Computed values

r²SCAN+U predicts that tetragonal Fe1 O4 Ru1 (I4_1md) (at 600 K) has a lattice thermal conductivity of 7.0 W/(m K), an isotopically pure lattice thermal conductivity of 7.0 W/(m K), a lattice thermal conductivity in 100 nm grains of 5.2 W/(m K), a lattice thermal diffusivity of 1.9 mm²/s, an isochoric heat capacity of 3.63 MJ/(m³ K) and a heat capacity weighted anharmonic linewidth percent of frequency of 4.0.
DFT (r2SCAN) gives L12 CrPt3 (Pm-3m) (+1.5% biaxial strain in the (110) plane) a lowest optical phonon at the zone centre (negative if imaginary) of 110.6 cm⁻¹.
DFT (r2SCAN) predicts that tetragonal Al1 Co1 Cu1 Se4 (P4_122) has a calculated band gap of 0.00 eV.
r²SCAN+rVV10 gives the (001) surface of monoclinic Bi1 Rb1 S4 Si1 (P2_1/c) (top layer Rb, then S) a surface energy of 0.26 J/m².
DFT (r2SCAN) predicts that tetragonal Al4 Ba2 Pd1 Pt3 (P-4m2) has a quadrupole coupling size (Pd) of 199 MHz and a highest NQR line (Pd) of 59.8 MHz.
hybrid DFT (HSE06) gives p-type transport in rhombohedral Nd1 O1 P1 Zn1 (R-3m) a Seebeck coefficient at 300 K (doping 1e+18 per cm³) of 522 μV/K, a Seebeck coefficient at 300 K (doping 1e+19 per cm³) of 326 μV/K, a Seebeck coefficient at 300 K (doping 1e+20 per cm³) of 141 μV/K and a Seebeck coefficient at 300 K (doping 1e+21 per cm³) of 22 μV/K.
DFT (r2SCAN) gives Ba4Sr5Ir (I4/mmm) a nearest neighbours (Sr–Ir) of 2.92 Å and a nearest neighbours (Ba–Sr) of 4.38 Å.
MEAM (force field) predicts that PdCu (R-3m) has a volume of 13.0 Å³ per atom. As measured, PdCu (Pm-3m) has a volume of 13.34 Å³/atom (diffraction).
r²SCAN with HSE06 band edges predicts that RhSi on Si(111), with segregated P (remark: this method failed its lab check) has an electron barrier of 0.29 eV and a hole barrier of 0.83 eV.
r²SCAN+rVV10 predicts that orthorhombic Au2 Ba1 Sn1 Te4 (I222) has an elastic constant (C11) of 61.6 GPa, an elastic constant (C12) of 26.7 GPa, an elastic constant (C13) of 16.2 GPa, an elastic constant (C22) of 30.3 GPa, an elastic constant (C23) of 19.3 GPa and an elastic constant (C33) of 32.4 GPa.
DFT-LDA gives monoclinic Al4 Cu5 Ni1 (Cm) a density of states within about 0.4 eV of the Fermi level of 0.316 states/eV per atom.
DFT (r2SCAN) predicts that tetragonal Cu1 Ga2 Pd4 Sc1 (P4/mmm) (remark: metallic, and in good metals electrons carry most of the heat) has a bulk over shear modulus of 4.94, a longitudinal sound speed of 4.57 km/s, a transverse sound speed of 1.82 km/s, a mean sound speed of 2.06 km/s, a Debye temperature of 250 K and a minimum lattice thermal conductivity of 0.76 W/(m K).